Simulation summary

- lanthanum gallate (LaGaO3) [I4/mcm], positive charge carriers (holes): HSE06 + spin-orbit coupling S at carrier concentration 1e+18 cm⁻³ and T = 300 K 555 μV/K, S at carrier concentration 1e+19 cm⁻³ and T = 300 K 362 μV/K, S at carrier concentration 1e+20 cm⁻³ and T = 300 K 205 μV/K, S at carrier concentration 1e+21 cm⁻³ and T = 300 K 163 μV/K
- La8Ir3PTe4 [R-3m]: r2SCAN+rVV10 formation energy -1.43 eV atom⁻¹
- Cu5MnBr12 [C2/m]: r2SCAN+U+rVV10 max. atomic-sphere spin moment m_s 4.47 Bohr magnetons
- InGaTe3 [Cmc21], +4.5% uniaxial strain along [100]: HSE06+D3(BJ) wavenumber of the lowest-lying optical phonon at the Brillouin zone centre (negative if imaginary) 28.50 cm⁻¹
- Zn13Ga3 [Amm2]: r2SCAN average imaginary part of the interband relative permittivity (800–2500 nm) 18
- α-lithium oxide, ε_[001] = -0.5%, uniaxial: rigid-ion Morse (force field) volume per atom 8.2 Å^3/atom; vs experiment: unstrained Li2O (Fm-3m): volume = 8.26 Å³/atom (diffraction)
- RbSrI3 [Cmcm]: diffusion Monte Carlo on cohesion (with LDA's fixed nodes, against r2SCAN) DMC correction to E_coh 0.11 eV atom⁻¹
- Ba8Pd5Pt [I-4]: r2SCAN unscreened plasma frequency 1.84 eV, square root of the mean-square Fermi velocity 3.44 ×10⁵ m/s, figure of merit ρ_0λ 54.8 ×10⁻¹⁶ Ω m², ħω_p,min 1.84 eV, ω_p,max 1.85 eV, product of resistivity and electron mean free path along the most favourable axis 53.9 ×10⁻¹⁶ Ω m²
- Zn5Se4S [R3m]: r2SCAN slope of E_g versus pressure 59.5 meV/GPa, calculated slope of E_g versus the natural logarithm of volume -4.02 eV, calculated volume deformation potential of the minimum direct band gap -4.02 eV, bulk modulus B 67.6 GPa
- MoPt2Cu [P4/mmm]: r2SCAN volume per atom 14.3 Å^3/atom
- V12MnSn3 [Pmmm]: r2SCAN average volume of vanadium atoms by Bader partitioning 12.6 Å³, average volume of manganese atoms by Bader partitioning 16.2 Å³, average volume of tin atoms by Bader partitioning 21.8 Å³
- laughing gas (N2O) [Pnma]: r2SCAN+rVV10 formation energy 0.05 eV atom⁻¹